DFT results

Within r²SCAN+rVV10, KLaSiS4 (P21/m, No. 11) is found to have a quadrupole coupling size (La) of 43.3 MHz, a highest NQR line (La) of 8.31 MHz, a field gradient Vzz (Si) of -1.16 ×10²¹ V/m² and a field gradient's asymmetry (Si) of 0.48.
Ti8MnGe2 (Immm, No. 71) was studied in r²SCAN, where its quadrupole coupling size (Ge) equals 14.6 MHz and its highest NQR line (Ge) equals 2.26 MHz.
Within r²SCAN, Pd2Pt5Bi (Pbam, No. 55) is found to have a quadrupole coupling size (Bi) of 116 MHz and a highest NQR line (Bi) of 18.1 MHz.
Within r²SCAN, SrPtAs2 (P2/m, No. 10) is found to have a quadrupole coupling size (As) of 137 MHz and a highest NQR line (As) of 69.0 MHz.
Within r²SCAN, MnNi9Zn2 (P4/mmm) is found to have a quadrupole coupling size (Zn) of 0.440 MHz and a highest NQR line (Zn) of 0.132 MHz.
Within r²SCAN, Ta5GaB2 (I4/mcm, No. 140) is found to have a quadrupole coupling size (B) of 0.708 MHz and a highest NQR line (B) of 0.355 MHz.
Within r²SCAN+rVV10, Rb4CaCl6 (R-3c, No. 167) is found to have a quadrupole coupling size (Cl) of 3.37 MHz and a highest NQR line (Cl) of 1.82 MHz.
HfZr2Zn6 (P6/mmm) was studied in r²SCAN, where its quadrupole coupling size (Zr) equals 50.7 MHz, its highest NQR line (Zr) equals 15.2 MHz, its field gradient Vzz (Zn) equals 5.37 ×10²¹ V/m², its field gradient's asymmetry (Zn) equals 0.06, its quadrupole coupling size (Zn) equals 15.9 MHz and its highest NQR line (Zn) equals 4.75 MHz.
CaGa2 (Imma, No. 74) was studied in r²SCAN, where its quadrupole coupling size (Ga) equals 7.31 MHz and its highest NQR line (Ga) equals 4.01 MHz. Experiment gives CaGa2 (P63/mmc) a quadrupole coupling of 18.3 MHz (for Ga, for ⁶⁹Ga, by nuclear magnetic resonance, on a powder).
Within r²SCAN, Zr2CuGa3 (P63/mmc, No. 194) is found to have a quadrupole coupling size (Cu) of 12.8 MHz, a highest NQR line (Cu) of 6.38 MHz, a field gradient Vzz (Ga) of 5.76 ×10²¹ V/m², a field gradient's asymmetry (Ga) of 0.79, a quadrupole coupling size (Ga) of 23.8 MHz and a highest NQR line (Ga) of 13.1 MHz.
Within r²SCAN, BeInAlS4 (I-4, No. 82) is found to have a quadrupole coupling size (In) of 70.2 MHz, a highest NQR line (In) of 11.7 MHz, a field gradient Vzz (Al) of -0.24 ×10²¹ V/m², a field gradient's asymmetry (Al) of 0.00, a quadrupole coupling size (Al) of 0.864 MHz and a highest NQR line (Al) of 0.259 MHz.
Within r²SCAN, RuIn2 (P4/mmm, No. 123) is found to have a quadrupole coupling size (In) of 530 MHz and a highest NQR line (In) of 86.1 MHz.